Computed values

| crystal | symmetry | system | functional | calculated bandgap [eV] | lab value |
|---|---|---|---|---|---|
| C6H8B2O4 | #2 | +2.4% biaxial strain in the (010) plane, other dimensions held | evGW@r2SCAN | 6.66 | - |
| KLaCd2Te2S2 | #164 | - | G0W0 with spin-orbit coupling | 2.60 | - |
| ordered Ga0.25Al0.75N | #156 | -0.75% uniaxial strain along [0001] | GGA-PBEsol | 3.34 | Ga0.25Al0.75N (alloy, wurtzite, P63mc): band gap = 5.25 eV (film, 300 K, deep-UV photoluminescence) |
| bismuth selenoiodide | #62 | - | PBE0 | 2.89 | optical gap = 1.32 eV (light polarised E perpendicular to c) |
| A15 Cr3Ge | - | -3% biaxial strain in the (111) plane | r2SCAN meta-GGA | 0.00 | unstrained Cr3Ge (A15, Pm-3n): band gap = 0 eV (a metal, no gap) |
| (NO2)2Zr4(NO3)(PO4)2(OH)F10 | #1 | - | HSE06 hybrid DFT | 4.19 | - |
| monazite-type bismuth(III) phosphate | #14 | - | DD-RSH-CAM with spin-orbit coupling | 5.84 | band gap = 3.92 eV (powder, diffuse reflectance) |
| RbBa2BiO | #123 | - | HSE06 hybrid DFT | 0.52 | - |
| Ag2InBSe4 | #82 | - | GW (G0W0@r2SCAN) | 1.56 | - |
| α-carbon monoxide | - | at 0.5 GPa | DFT-LDA | 5.65 | - |
| orthorhombic copper germanate | #51 | - | r2SCAN+U | 2.52 | band gap = 3.5 eV (orthorhombic chain germanate, optical absorption) |
| NaInTeSe | #9 | - | HSE06 hybrid DFT | 2.15 | - |
| Lu0.875Gd0.125TaO4 | #13 | random solid solution | HSE06 hybrid DFT | 5.77 | - |
| Zr3N2 | R-3m | at 1.5 GPa | HSE06 hybrid DFT | 0.00 | - |
| Mg3SnSi2O8 | #12 | +2% biaxial strain in the (100) plane | HSE06 hybrid DFT | 3.30 | - |
| BaNi2AsP | I4mm | - | HSE06 hybrid DFT | 0.00 | - |